1. Mn2IrCo (C2/m), at 2.5 GPa: GGA-PBEsol (remark: not the ground state) volume 11.3 Å³ per atom
2. cubic potassium hexabromoplatinate, strained +3.6% in shear between [110] and [001]: TASK hole mass (harmonic mean over directions) 1.221 m_e
3. CrPS4 (chromium thiophosphate) (C2/m, no. 12): GGA-PBE largest atomic moment 2.62 μB, magnetisation 0.24 T, lead of parallel spins over the best other order 0.0 meV per magnetic atom
4. 3C-silicon carbide, +2.4% strain applied along the [110] axis: GW (G₀W₀@PBEsol) theoretical smallest direct gap 5.384 eV [experiment: unstrained SiC (3C, F-43m): smallest direct gap = 6.0 eV (298 K)]
5. Ba3Si6N4O9 (P3, no. 143), (0001)-plane biaxial strain: -3%: GGA-PBEsol volume 13.7 Å³ per atom
6. Ba2CaGa (Cmmm, no. 65): r²SCAN density 3.47 g/cm³, cohesive energy 2.43 eV/atom, states at Fermi level 0.863 per eV per atom
7. MgS3 (P-421m, no. 113): r²SCAN density 1.65 g/cm³, energy above competing phases 210 meV/atom, cohesive energy 3.27 eV/atom
8. B2 ScCu (Pm-3m): GGA-PBEsol highest zone-centre vibration of the computed cell 232.5 cm⁻¹, Poisson's ratio (Hill average) 0.308, longitudinal speed of sound in a polycrystal 5.369 km/s, transverse speed of sound in a polycrystal 2.826 km/s, elastic Debye temperature 369.7 K
9. KNa2VO4 (I-42m, no. 121): r²SCAN static dielectric constant 7.0
10. rock-salt strontia: GGA-PBEsol (remark: without LO-TO splitting) highest zone-center phonon frequency 206 cm⁻¹ [experiment: highest zone-centre phonon = 227 cm⁻¹ (infrared dielectric response)]
11. ThPdIn (P-62m, no. 189): r2SCAN+rVV10, from the Fermi surface mean plasma frequency 2.86 eV
12. TaTiNbN3 (I4mm, no. 107): MACE-MPA-0 (machine-learned potential) lowest optical phonon at the zone centre (negative if imaginary) 89.68 cm⁻¹
13. LaRu2 (P63/mmc, no. 194): GGA-PBE formation energy -0.11 eV per atom
14. TlScS2 (P63/mmc, no. 194): r²SCAN density 5.61 g/cm³, cohesive energy 4.60 eV/atom
15. KNiO2 (Cmcm, no. 63): r²SCAN mass that the first step gives off as O2 3.1 %
16. Mg4NiO5 (I4/m, no. 87): r2SCAN+U largest atomic moment 1.68 μB, magnetisation 0.00 T, lead of parallel spins over the best other order -47 meV per magnetic atom